Task: estimate the DSH result for BaSrSbBr in R3m, #160.
Answer: calculated smallest direct gap 2.323 eV

Q: What does HSE06 give for delafossite ScCuO2 in R-3m, #166 (+1.5% biaxial strain in the (11-20) plane, other dimensions held)?
A: The calculated smallest direct gap is 3.710 eV, the energy relative to the unstrained cell is 6.957 meV/atom and the mean in-plane stress, positive in tension is 5.613 GPa.
Measurements on unstrained ScCuO2 (3-layer polytype, R-3m) find an optical gap of 3.88 eV (powder, UV-vis absorption spectra).

Q: What does r2SCAN give for Cd3ZnSeTe3 in R3m, #160?
A: The calculated smallest direct gap is 0.884 eV.

Q: What does HSE06 give for CsAgCdO2 in C2/m, #12?
A: The calculated smallest direct gap is 2.523 eV.

Task: estimate the HSE06 result for InGa4P5 in R3m, #160 (-2% uniaxial strain along [0001]).
Answer: calculated smallest direct gap 1.905 eV

Task: estimate the r2SCAN result for ScSn2TaO6 in Amm2.
Answer: calculated smallest direct gap 2.918 eV

Q: What does evGW@r²SCAN give for Cd2SSe in P-4m2 (+4.5% biaxial strain in the (110) plane)?
A: The calculated smallest direct gap is 1.573 eV.

Task: estimate the HSE06 result for BaBi2Al2O7 in R32, #155 (+1.5% biaxial strain in the (0001) plane).
Answer: calculated smallest direct gap 4.784 eV, energy relative to the unstrained cell 3.558 meV/atom and mean in-plane stress, positive in tension 2.106 GPa

Q: What does evGW@r²SCAN give for MgS2 in Pa-3 (+2% biaxial strain in the (001) plane, other dimensions held)?
A: The calculated smallest direct gap is 4.883 eV.

Q: What does HSE06 give for In2Al3As5 in Cm?
A: The calculated smallest direct gap is 1.663 eV.

Task: estimate the PBEsol result for rock-salt CdS in Fm-3m (+1% biaxial strain in the (001) plane) (remark: doubtful: the gap is so narrow that the bands may be crossed or inverted).
Answer: calculated smallest direct gap 1.718 eV
Experimentally, unstrained CdS (P63mc) has a band gap of 2.4 eV (295 K).

Q: What does WC give for Ga2BN3 in Imm2, #44?
A: The calculated smallest direct gap is 2.739 eV.

Task: estimate the r²SCANh result for InAl3Sb2As2 in R3m, #160 (-1.5% biaxial strain in the (0001) plane).
Answer: calculated smallest direct gap 0.594 eV

Q: What does QSGW give for spinel magnesium orthogermanate (-3% uniaxial strain along [001])?
A: The calculated smallest direct gap is 7.538 eV.
When Mg2GeO4 (spinel, Fd-3m) is measured, the optical gap is 5.1 eV (film, spectroscopic ellipsometry).

Q: What does r2SCAN give for 10H-ZnS in P63mc (+0.75% biaxial strain in the (11-20) plane)?
A: The calculated smallest direct gap is 2.628 eV.
As measured, ZnS (sphalerite, F-43m) has a band gap of 3.8 eV (p-type).

Q: What does HSE06+D3(BJ) give for C5H4N2O3Te2 in P-1, #2?
A: The calculated smallest direct gap is 2.759 eV.

Q: What does HSE03 give for ZrSn3S3Se5 in P3m1, #156 (on the lattice of TiSn3S3Se5)?
A: The calculated smallest direct gap is 1.357 eV.

Q: What does evGW0@r²SCAN give for Al4C2SSe in I-4, #82 (+5.4% shear strain between [100] and [001])?
A: The calculated smallest direct gap is 2.398 eV.

Task: estimate the HISS result for Ca2MgSe3 in Immm, #71.
Answer: calculated smallest direct gap 3.908 eV

Q: What does HSE06 give for caesium nitrite (CsNO2) in Cm, #8?
A: The calculated smallest direct gap is 4.751 eV.

Task: estimate the SCAN result for Ti2Pt2GeSi in R3m (-2% biaxial strain in the (0001) plane).
Answer: calculated smallest direct gap 1.456 eV

Task: estimate the HSE06 result for Al2PSb in Pmc21, #26 (-1% biaxial strain in the (001) plane).
Answer: calculated smallest direct gap 1.467 eV

Q: What does HSE06 give for SnPb5S3Te3 in Cm?
A: The calculated smallest direct gap is 0.874 eV.

Q: What does HSE06 give for InBPSb in R3m, #160 (-1.5% uniaxial strain along [0001], other dimensions held)?
A: The calculated smallest direct gap is 1.247 eV.

Q: What does DD-r²SCANH give for SrHOCl in P63mc, #186?
A: The calculated smallest direct gap is 8.659 eV.

Task: estimate the HISS result for the (010) surface of Y2ScN3 in Immm (4.8 Å film).
Answer: calculated smallest direct gap 2.143 eV

Task: estimate the HSE06 result for ZrTiSi2O8 in C222, #21.
Answer: calculated smallest direct gap 3.904 eV

Q: What does r²SCAN+rVV10 give for Cd5SeTe4 in I-4, #82?
A: The calculated smallest direct gap is 1.112 eV.
Measurements on Cd5SeTe4 (alloy, F-43m) find a band gap of 1.43 eV (photoluminescence).

Task: estimate the r2SCAN result for Ba4CaTe5 (11-20) in R-3m, #166 (9.6 Å film).
Answer: calculated smallest direct gap 2.087 eV

Task: estimate the LDA result for Ca3Nb2O8 in R-3m, #166.
Answer: calculated smallest direct gap 4.082 eV

Q: What does WC give for Ba4Te3Se in Pm-3m, #221?
A: The calculated smallest direct gap is 1.623 eV.

Task: estimate the CAM-B3LYP result for YLuAl2O6 in P-3m1, #164.
Answer: calculated smallest direct gap 8.994 eV